DFT results

Zr$_5$Te$_4$ (I4/m) by PBE -> E$_f$ -0.86 eV/atom
Re3SnSbAs5 (Fmm2) by r²SCAN+rVV10 -> lowest zone-centre optical mode frequency 88 cm^-1, highest zone-centre phonon wavenumber with the longitudinal-optical (LO) correction 279 cm^-1
AlCuRu$_2$ (Pmm2) by MACE-MPA-0 (machine-learned potential) -> volume 13.6 Å³/atom
Cu$_2$K$_2$GeS$_4$ (P2/c) by HSE06 -> net spin moment 0.00 Bohr magnetons per atom
MoK$_2$O$_4$ (C2/m) by HSE06 -> computed E$_{gap}$ 5.88 eV
L12 ScAl3 (Pm-3m) by r²SCAN -> volume 17.0 Å³/atom
zinc blende BN, +0.5% (111) biaxial strain by PBEsol -> lattice constant a 3.618 Å, ρ 3.480 g/cm^3, mean NN distance 1.561 Å, shortest B nearest-neighbour distance 1.561 Å, largest B–ligand distance in the first coordination shell 1.569 Å, ε$_{zz}$ (z normal to the (111) plane) -0.079 % [observed: unstrained BN (c-BN, F-43m): a = 3.616 Å (298 K, X-ray structural analysis); unstrained BN (cubic (β), F-43m): density = 3480 kg/m³, or 3.48 g/cm³]
AlGaN$_2$ (R$\bar{3}$m), same cell size and shape as InAlN$_2$ by PBE -> computed direct band gap 1.230 eV
CrMoGe$_2$S$_2$ (P2/m) by PBE -> net spin moment 0.00 Bohr magnetons per atom
CsNbP$_2$O$_8$ (C2/c), temperature: 300 by Boltzmann equation in r²SCAN -> mean fractional phonon linewidth at T = 300 K from r²SCAN Boltzmann transport calculations 12.1 %
α-BeSO$_4$, -2.4% (001) biaxial strain by HSE06@PBE -> computed E$_{gap}$ 9.10 eV
HgCaLi$_{12}$ (Fm$\bar{3}$c) by r²SCAN -> net spin moment 0.00 Bohr magnetons per atom
Lu$_2$ZnS$_4$ (Fd$\bar{3}$m) by PBE (remark: doubtful: it includes the strain energy of another functional's geometry) -> E$_f$ -1.67 eV/atom
alpha-GeSe (Pnma) by rev-vdW-DF2 -> E$_f$ -0.25 eV/atom [observed: formation enthalpy = -50.3 kJ/mol (298.15 K)]
cadmium-doped GaSe (10^17.25 cm⁻³) codoped with oxygen (10^16 cm⁻³) and grown at T = 575 °C with anion share 1 by r²SCAN -> decimal logarithm of the hole number density per cubic centimetre 16.93, acceptor level above the valence band maximum 0.124 eV, supersaturation in energy terms 0.205 eV
fluorite CaF$_2$ by GW (G0W0@PBE) -> computed E$_{gap}$ 10.62 eV [observed: band gap = 12.0 eV (approximate value)]
MnBi$_2$Sr$_2$O$_6$ (Imm2) by r²SCAN -> ρ 7.02 g/cm^3, energy relative to competing phases 99 meV/atom, cohesion energy 4.66 eV/atom, D(E$_F$) 0.10 per eV per atom
Ni$_3$Mg$_2$B (R$\bar{3}$m) by PBEsol -> softest optical mode frequency at q = 0 (negative if unstable) 125.5 cm^-1, ρ$_{ab}$ (phonon-limited, 300 K) 41.79 μΩ-cm, e-ph resistivity at 300 K (I ∥ c) 13.73 μΩ-cm, electron-phonon interaction constant lambda 0.416, electronic MFP λ$_e$ (T = 300 K) 6.074 nm
high-temperature BaSiO$_3$ by r²SCAN -> ρ 4.41 g/cm^3, energy relative to competing phases 15 meV/atom, cohesion energy 6.27 eV/atom [observed: density = 4.399 g/cm³ (orthorhombic, 298 K)]
Mg$_4$SrSe$_5$ (Imm2) by r²SCAN -> net spin moment 0.00 Bohr magnetons per atom
KLiTe (P4/nmm), +1% uniaxial strain along [001] by PET-OMat-S (machine-learned potential) -> directionally averaged lattice thermal conductivity κ$_L$ at 300 K 1.805 W/(m K), in-plane (⊥ c) lattice thermal conductivity at 300 K 2.128 W/(m K), κ$_L$,c(300 K) 1.160 W/(m K), mean phonon thermal conductivity κ$_{ph}$ at 300 K, excluding phonon-isotope scattering 1.855 W/(m K)
matlockite-type BaFCl (P4/nmm), at 6 GPa by PBEsol -> elastic stiffness c33 102.2 GPa, elastic stiffness c44 23.31 GPa, Hill-averaged Poisson ratio 0.350, polycrystalline longitudinal sound velocity 4.617 km s⁻¹, v$_t$ (polycrystal) 2.218 km s⁻¹, Debye temperature Θ$_D$ from the average sound velocity 270.8 K [observed: BaFCl (P4/nmm) at ambient pressure: C33 = 65.6 GPa (sound velocities), C44 = 20.4 GPa (sound velocities)]
FeSc2AlO6 (P-6m2) by r²SCAN+U -> ρ 4.12 g/cm^3, energy relative to competing phases 33 meV/atom
Ni$_3$Ta (Cmcm) by r²SCAN -> ρ 12.37 g/cm^3, energy relative to competing phases 6 meV/atom, cohesion energy 5.81 eV/atom, D(E$_F$) 0.47 per eV per atom